Calculated properties

Within r²SCAN, Li3TbTe3 (space group R-3) is found to have a modulus of rigidity (G) of 19 GPa and a modulus of elasticity of 47 GPa.

rhombohedral GeIrF6 (space group R-3, no. 148) was studied in GGA-PBEsol, where its cell volume per atom equals 13.4 Å3/atom.

a Ti2N/AlGaN2 (10-10) stack was studied in r²SCAN, where its interfacial energy per unit area (γ_int) equals -1.39 J m⁻².

Within r²SCAN, orthorhombic Y2GaSi (space group Amm2, no. 38) is found to have a ρ of 5.02 g cm⁻³, a signed distance to the hull of all other phases (positive above) of -19 meV/atom, an atomisation energy per atom of 4.80 eV atom⁻¹ and a DOS at the Fermi level of 0.33 per eV per atom.

orthorhombic ordered CdS0.25Te0.75 (space group Amm2, no. 38) was studied in GGA-PBEsol, where its cell volume per atom equals 31.7 Å3/atom.

monoclinic Rb3Y2ZrS6 (space group C2/m, no. 12) was studied in r2SCAN+rVV10, where its orbital-resolved DOS at EF for Y 4d (eV⁻¹ per Y atom) equals 0.68, its orbital-resolved DOS at EF for Zr 4d (eV⁻¹ per Zr atom) equals 2.13 and its orbital-resolved DOS at EF for S 3p (eV⁻¹ per S atom) equals 0.087.

tetragonal CrRuPt2 (space group P4/mmm, no. 123) was studied in r²SCAN, where its real part of the dielectric constant at a wavelength of 633 nm equals -2.3 and its ε″(633 nm) equals 32.

orthorhombic Ca5Zr3F22 (space group P21212, no. 18) was studied in r²SCAN, where its refractive index na (E ∥ a) equals 1.589, its refractive index nb (E ∥ b) equals 1.567 and its refractive index for light polarized along the c axis equals 1.557.

B2 ScRu was studied in r²SCAN, where its Sc 3d electron count per atom (filled states) equals 1.8, its centre of gravity of the occupied Sc 3d states with respect to the Fermi energy equals -1.80 eV, its Ru 4d electron count per atom (filled states) equals 7.6 and its centre of gravity of the occupied Ru 4d states with respect to the Fermi energy equals -1.64 eV.

The point defect Sm_Li in trigonal Li3SmSb2 (space group P-3m1, no. 164) (Wyckoff position 1a (0, 0, 0)) was studied in r2SCAN with HSE06 band edges (remark: further charges may be stable), where its unpaired electron count excluding 4f shells at charge +1 equals 1.

Within r²SCAN, Sc4GeAsS2 (space group P2/m) is found to have a cell volume per atom of 19.3 Å3/atom.

Within r2SCAN+rVV10, the neutral point defect V_Ge in tetragonal Cd2GeSiAs4 (space group I-4, no. 82) (Ge-rich conditions) (remark: ends as As on Ge's site beside a vacancy of As) is found to have a net magnetic moment change Δμ of 0.0 Bohr magnetons.

Within rVV10, LaMnAs (space group P4/nmm) is found to have a formation energy of -0.59 eV atom⁻¹.

tetragonal Ni4Pt5Ag (space group P4/mmm, no. 123) was studied in r²SCAN, where its electronic density of states at the Fermi level N(EF) equals 0.85 per eV per atom.

rhombohedral ordered In0.2Ga0.8Sb (space group R3m, no. 160) was studied in r2SCAN+rVV10, where its modulus of rigidity (G) equals 31.2 GPa, its modulus of elasticity equals 78.3 GPa, its Poisson coefficient equals 0.25, its ρ equals 5.61 g cm⁻³, its K equals 52.9 GPa and its A^U equals 0.44.

FeRh2In (space group Fm-3m) was studied in GGA-PBEsol, where its formation energy equals -0.18 eV atom⁻¹.

Within r²SCAN, triclinic Ti4Ta2Nb2Mo (space group P-1, no. 2) is found to have an electronic density of states at the Fermi level N(EF) of 1.27 per eV per atom.

Within r²SCAN, NiPtPd8Bi2 (space group C2/m) (at 3 GPa) is found to have a density of electronic states g(E) within roughly 0.4 eV on either side of the Fermi level of 0.803 states/eV per atom.

Within r2SCAN+rVV10, cubic Ca6ZrSe8 (space group Fm-3m, no. 225) is found to have a mean atoms-in-molecules (AIM) basin volume for Ca of 13.7 Å3, a mean atoms-in-molecules (AIM) basin volume for Zr of 13.6 Å3 and a mean atoms-in-molecules (AIM) basin volume for Se of 38.0 Å3.

C13H10N2O8 (space group P-1) was studied in r2SCAN+rVV10, where its E(VB) − E(VB−1) equals 0.00 eV.

cubic RuAl2 (space group Fm-3m, no. 225) (constrained to the PtAl2 lattice) was studied in HSE12s, where its density of electronic states g(E) within roughly 0.2 eV on either side of the Fermi level equals 0.355 states/eV per atom and its ⟨vF⟩ equals 9.225 10⁵ m/s.

Within anisotropic Eliashberg theory in r2SCAN, Ti3TcZn (space group I4mm) (spin-orbit: if heavy) is found to have an anisotropic Eliashberg Tc (r2SCAN, with any spin-orbit correction) of 2.2 K.

Within r²SCAN, the (102) surface plane of tetragonal ordered Mg0.5Hg0.5Te (space group I-42d, no. 122) is found to have a surface energy γ of 0.26 J m⁻².

Electron carriers in trigonal Ba3TeS2 (space group P-3m1, no. 164) was studied in HSE06+SOC, where its 300 K Seebeck coefficient when doped to 1e+18 carriers per cubic centimeter equals -496 μV K⁻¹, its 300 K Seebeck coefficient when doped to 1e+19 carriers per cubic centimeter equals -300 μV K⁻¹, its 300 K Seebeck coefficient when doped to 1e+20 carriers per cubic centimeter equals -125 μV K⁻¹ and its 300 K Seebeck coefficient when doped to 1e+21 carriers per cubic centimeter equals -31 μV K⁻¹.

BaSrAg4Ge2Si2 (space group Amm2) (+4.5% biaxial strain in the (001) plane, other dimensions held) was studied in SevenNet-l3i5 (machine-learned potential), where its lowest ω_opt(Γ) (< 0 if imaginary) equals 38.28 1/cm.

The point defect Sn_Mo in layered hexagonal MgMoN2 (on 1 of 8 sublattice sites) was studied in PET-MAD-S 1.6+D3(BJ) (machine-learned potential), where its energy of substitution equals 5.40 eV.

Within PET-OMat-S (machine-learned potential), tetragonal CdGa2S4 (space group P-42m, no. 111) is found to have a cell volume per atom of 23.4 Å3/atom. When CdGa2S4 (I-4) is measured, the volume is 22.37 Å³/atom (diffraction).

Within r²SCAN, tetragonal Hf3Pt4Sb4 (space group I-42m, no. 121) is found to have a ρ of 11.89 g cm⁻³, a signed distance to the hull of all other phases (positive above) of -127 meV/atom and an atomisation energy per atom of 5.70 eV atom⁻¹.

P-type carriers in monoclinic Sb2Se3 (space group C2/m, no. 12) was studied in r2SCAN+SOC (remark: The undoped crystal's own electrons and holes change the coefficient by 10 μV/K or more up to 10¹⁸ per cm³ at 600 K and up to 10¹⁹ at 900 K, and the second set's often at heavier doping and lower temperature too. Those values, of which some even have their sign reversed, hang on the gap, and on giving electrons and holes the same relaxation time. r2SCAN usually makes a gap too narrow. HSE06 gives these bands a gap of 0.75 eV), where its peak τ-scaled power factor σS²/τ at 600 K equals 41 ×10¹⁰ W/(m K² s) and its peak τ-scaled power factor σS²/τ at 900 K equals 58 ×10¹⁰ W/(m K² s).

monoclinic YAgSnTe3 (space group P21/m, no. 11) was studied in r2SCAN+rVV10 (remark: has imaginary modes; without LO-TO splitting), where its highest optical phonon frequency at Γ equals 171 1/cm.

tetragonal Zr4IrAg (space group P4/mmm, no. 123) was studied in r²SCAN, where its ρλ along the worst axis equals 39.0 ×10⁻¹⁶ Ω m².

Within r2SCAN with HSE06 band edges, the point defect V_O in trigonal CaAs2O6 (space group P-31m, no. 162) (remark: further charges may be stable) is found to have a (2+/0) charge transition level above the VBM of 2.94 eV, a (2+/0) charge transition level below the CBM of 2.77 eV, a (0/-) charge transition level above the VBM of 4.53 eV, a (0/-) charge transition level below the CBM of 1.18 eV, a (-/2-) charge transition level above the VBM of 4.96 eV and a (-/2-) charge transition level below the CBM of 0.75 eV.